Simulation summary

Task: estimate the vdW-DF result for Sc4SSe5 in C2/m.
Answer: density of states within about 0.2 eV of the Fermi level 0.122 states/eV per atom

Task: estimate the DFT (PBEsol) result for Fe3Co4Ge2 in P-3m1.
Answer: density of states within about 0.2 eV of the Fermi level 0.636 states/eV per atom, spin polarisation near the Fermi level -30.03 %, shear modulus (Hill average) 87.15 GPa, Young's modulus (Hill average) 230.2 GPa, elastic constant C11 370.6 GPa and elastic constant C12 156.4 GPa

Task: estimate the r2SCAN meta-GGA result for a (100) slab of Al4 Cu1 Ni1 Ru2 in I4mm (8.0-Å-thick slab).
Answer: density of states within about 0.2 eV of the Fermi level 0.505 states/eV per atom

Task: estimate the DFT-LDA result for MgCd3S2Se2 in R-3m.
Answer: density of states within about 0.2 eV of the Fermi level 0.091 states/eV per atom

Task: estimate the DFT (PBEsol) result for Ag6 Ca1 Ge2 in P4/mmm (+2% equibiaxial strain in (001), other strain components zero).
Answer: density of states within about 0.2 eV of the Fermi level 0.282 states/eV per atom, energy relative to the unstrained cell 7.879 meV/atom and mean in-plane stress, positive in tension 3.244 GPa

Q: What does r2SCAN meta-GGA give for Nb1 Pt3 Ta1 in Cmcm (remark: doubtful)?
A: The density of states within about 0.2 eV of the Fermi level is 0.570 states/eV per atom.

Task: estimate the DFT-LDA result for C1 N3 Ti4 in I4/mmm (lattice fixed to that of Zr4CN3).
Answer: density of states within about 0.2 eV of the Fermi level 0.422 states/eV per atom

Q: What does DFT (PBEsol) give for Al1 B1 P1 Sb1 in Pm (-3% equibiaxial strain in (001), other strain components zero) (remark: doubtful: the k-mesh, or the interpolation on it, may be too coarse)?
A: The density of states within about 0.2 eV of the Fermi level is 0.194 states/eV per atom.

Q: What does DFT (PBEsol) give for a (110) slab of Ni2 V1 Zn1 in P4/mmm (9.0-Å-thick slab)?
A: The density of states within about 0.2 eV of the Fermi level is 0.762 states/eV per atom.

Q: What does TASK give for rhombohedral Sb in R-3m (+3.38% shear strain between [1-100] and [0001])?
A: The density of states within about 0.2 eV of the Fermi level is 0.035 states/eV per atom.

Task: estimate the r2SCAN+SOC result for Ru4 Ti3 W1 in P4/mmm.
Answer: density of states within about 0.2 eV of the Fermi level 0.526 states/eV per atom

Task: estimate the WC result for Ge1 Sn1 in Pmma.
Answer: density of states within about 0.2 eV of the Fermi level 0.106 states/eV per atom

Task: estimate the DFT (PBEsol) result for Cu3 Zn1 in P6_3/mmc.
Answer: density of states within about 0.2 eV of the Fermi level 0.268 states/eV per atom

Q: What does DFT-LDA give for gamma-molybdenum monocarbide in P-6m2 (+0.75% isotropic strain within the (0001) plane)?
A: The density of states within about 0.2 eV of the Fermi level is 0.211 states/eV per atom, the mean Fermi velocity is 5.782 10⁵ m/s, the energy relative to the unstrained cell is 2.695 meV/atom and the mean in-plane stress, positive in tension is 6.079 GPa.

Q: What does DFT (PBEsol) give for Co8 Sn1 in I4/mmm?
A: The density of states within about 0.2 eV of the Fermi level is 0.992 states/eV per atom, the spin polarisation near the Fermi level is -55.23 %, the shear modulus (Hill average) is 93.23 GPa, the Young's modulus (Hill average) is 243.2 GPa, the elastic constant C11 is 330.0 GPa and the elastic constant C12 is 129.0 GPa.

Q: What does HSE06 hybrid DFT give for N1 Sc2 Ti1 in Immm (lattice fixed to that of Sc2ZrN)?
A: The density of states within about 0.2 eV of the Fermi level is 0.476 states/eV per atom and the mean Fermi velocity is 3.663 10⁵ m/s.

Task: estimate the DFT-LDA result for SrSe4 in Cmmm.
Answer: density of states within about 0.2 eV of the Fermi level 0.519 states/eV per atom

Q: What does r2SCAN+rVV10 give for TiMoPt4Ag2 in P-4m2 (on the lattice of TiMoCo4Ag2)?
A: The density of states within about 0.2 eV of the Fermi level is 1.010 states/eV per atom.

Task: estimate the DFT-LDA result for Cu3 Se2 in R32 (at p = 4 GPa).
Answer: density of states within about 0.2 eV of the Fermi level 0.819 states/eV per atom

Task: estimate the r2SCAN meta-GGA result for Au1 Fe1 in R-3m.
Answer: density of states within about 0.2 eV of the Fermi level 0.780 states/eV per atom, spin polarisation near the Fermi level -66.11 %, largest spin moment on one atom 3.120 μB and energy relative to the P4/mmm structure 114.7 meV/atom
As measured, Au1 Fe1 (P4/mmm) has an ordered moment of 2.5 μB (film, for Fe).

Q: What does DFT (PBEsol) give for Li3AuF6 in R3 (remark: doubtful: a missing or small moment may come from starting with too little spin, or none)?
A: The density of states within about 0.2 eV of the Fermi level is 1.026 states/eV per atom.

Task: estimate the r2SCAN meta-GGA result for Ag1 Al1 Cu1 Pt1 in Pmmm (-1.6% isotropic strain within the (001) plane).
Answer: density of states within about 0.2 eV of the Fermi level 0.332 states/eV per atom, mean Fermi velocity 7.960 10⁵ m/s, energy relative to the unstrained cell 6.500 meV/atom and mean in-plane stress, positive in tension -4.609 GPa

Task: estimate the DFT-LDA result for Au1 Cu4 La1 in F-43m.
Answer: density of states within about 0.2 eV of the Fermi level 0.490 states/eV per atom

Task: estimate the HISS result for Cd2AgZn in P4mm (on the lattice of Au2AgZn).
Answer: density of states within about 0.2 eV of the Fermi level 0.160 states/eV per atom

Q: What does rVV10+SOC give for NbWS3Se in P3m1?
A: The density of states within about 0.2 eV of the Fermi level is 0.528 states/eV per atom.

Q: What does v2-sregTM give for a (11-20) slab of S1 Sb2 Sc3 in P-3m1 (7.8-Å-thick slab)?
A: The density of states within about 0.2 eV of the Fermi level is 0.467 states/eV per atom.

Q: What does r2SCAN meta-GGA give for Pd1 Sn1 Ti1 in P6_3/mmc?
A: The density of states within about 0.2 eV of the Fermi level is 0.846 states/eV per atom, the Drude plasma energy (mean over directions) is 4.394 eV, the Drude plasma energy (in the basal plane) is 2.982 eV, the Drude plasma energy (along c) is 6.335 eV, the resistivity times mean free path, ρλ (mean over directions) is 9.896 10⁻¹⁶ Ω m² and the resistivity times mean free path, ρλ (in the basal plane) is 21.76 10⁻¹⁶ Ω m².

Q: What does SCAN give for RhNi2AgAl4 in P4/mmm?
A: The density of states within about 0.2 eV of the Fermi level is 0.421 states/eV per atom.

Q: What does r2SCAN-L give for Cr1 Ta7 in I4/mmm?
A: The density of states within about 0.2 eV of the Fermi level is 1.288 states/eV per atom.

Q: What does DFT-LDA give for Cd4GeTe5 in R-3m?
A: The density of states within about 0.2 eV of the Fermi level is 0.328 states/eV per atom.

Q: What does mBEEF give for HfZrTiSe6 in Cm (on the lattice of HfZrTiS6)?
A: The density of states within about 0.2 eV of the Fermi level is 0.114 states/eV per atom.

Task: estimate the r2SCAN meta-GGA result for NbW2C in Cmcm.
Answer: density of states within about 0.2 eV of the Fermi level 0.534 states/eV per atom